DFT results

compound & symmetry & system & method & calculated bandgap [eV] & lab value \\
\hline
rock-salt AgBr & Fm$\bar{3}$m, cubic & - & HSE06@PBE & 1.94 & band gap = 2.69 eV (4.2 K, optical absorption) \\
langasite-type SnGa$_5$La$_3$O$_{14}$ & - & - & r2SCAN & 4.12 & band gap = 4.6 eV (UV-vis absorption edge) \\
Ga$_6$InAlAs$_8$ & I$\bar{4}$2m, tetragonal & +0.5% uniaxial strain along [100] & HSE06@PBE & 1.42 & - \\
PdK$_2$H$_4$ & I4/mmm, tetragonal & - & HSE06 & 3.91 & - \\
NbRbS$_3$ & P6$_3$mc, hexagonal & - & HSEsol & 0.89 & - \\
thenardite-type Cd$_2$SiO$_4$ & - & - & HSE06 & 3.22 & - \\
MoTaN & P4/nmm, tetragonal & - & WC & 0.00 & - \\
CdSiN$_2$ & I$\bar{4}$2d, tetragonal & - & HSE06 & 3.04 & - \\
BaS3 & P-421m & - & HSE06 & 2.42 & BaS3 (P-421m): band gap = 2.51 eV (nanostructure, diffuse reflectance) \\
RhLa$_2$ & I4/mcm, tetragonal & - & PBE & 0.00 & - \\
Zr$_2$N & I4$_1$/amd, tetragonal & - & r2SCAN & 0.00 & - \\
1T-TiLiS$_2$ & P$\bar{3}$m1, trigonal & +1.6% biaxial strain in the (11-20) plane & PBE & 0.00 & - \\